First-principles data

Cu3Ag in Pmma, orthorhombic
functional: DFT (r2SCAN)
V/N: 13 Å^3/atom

Pb4SeTe3 in P4/mmm, tetragonal
functional: GFN1-xTB (tight binding)
V/N: 29 Å^3/atom

LaBiAl2O6 in Imm2
functional: DFT (PBEsol)
V/N: 11 Å^3/atom

Pb5HgSe4Te2 in P-6m2, hexagonal
functional: hybrid DFT (HSE06)
V/N: 37 Å^3/atom

phi-AgIn2 in I4/mcm, tetragonal, at 2 GPa
functional: DFT (PBEsol)
V/N: 21 Å^3/atom
experimental value: AgIn2 (I4/mcm) at ambient pressure: volume = 22.17 Å³/atom (diffraction)

TaNb2Pd in Cmmm, orthorhombic
functional: DFT (r2SCAN)
V/N: 17 Å^3/atom

MgBe3Po4 in P-43m, cubic
functional: hybrid DFT (HSE06)
V/N: 28 Å^3/atom

Na5H4Cl in Immm, orthorhombic
functional: SOGGA
V/N: 16 Å^3/atom

La2C2Te in C2/c, monoclinic
functional: hybrid DFT (HSE06)
V/N: 24 Å^3/atom

Pt2Co5Ni3 in P3m1, trigonal
functional: PET-OMat-S (machine-learned potential)
V/N: 12 Å^3/atom

YMg4Cu in Cmmm
functional: DFT (r2SCAN)
V/N: 22 Å^3/atom

MgTiFe4 in F-43m, cubic
functional: r2SCAN+rVV10
remark: doubtful
V/N: 13 Å^3/atom

NbFe4Si2 in P4_2/mnm, tetragonal
functional: DFT (r2SCAN)
V/N: 13 Å^3/atom

In4GaAs5 in Imm2, orthorhombic
functional: revPBE0
V/N: 28 Å^3/atom

LiPaAsN in P4/nmm, tetragonal
functional: DFT (r2SCAN)
V/N: 17 Å^3/atom

MgAg2GeS4 in I-42m, tetragonal
functional: DFT (LDA)
V/N: 21 Å^3/atom

La10Tc2Br15 in P-1
functional: r2SCAN+rVV10
V/N: 35 Å^3/atom

CrAlGe in F222, orthorhombic
functional: DFT (r2SCAN)
V/N: 14 Å^3/atom

Y3Ag2 in P4/mbm, tetragonal, no spin
functional: r2SCAN+rVV10
V/N: 26 Å^3/atom

Y6Si2AsSe3 in C2/m, monoclinic
functional: DFT (r2SCAN)
V/N: 25 Å^3/atom

cuprostibite (Cu2Sb), no spin
functional: r2SCAN+rVV10
V/N: 16 Å^3/atom
experimental value: Cu2Sb (P4/nmm): volume = 16.28 Å³/atom (diffraction)

Tl2TiWO6 in Imma, orthorhombic
functional: hybrid DFT (HSE06)
V/N: 14 Å^3/atom

MoRhPd2 in P4mm, tetragonal
functional: DFT (r2SCAN)
V/N: 15 Å^3/atom

Sr2Ta5O9 in P4/mmm
functional: DFT (r2SCAN)
V/N: 13 Å^3/atom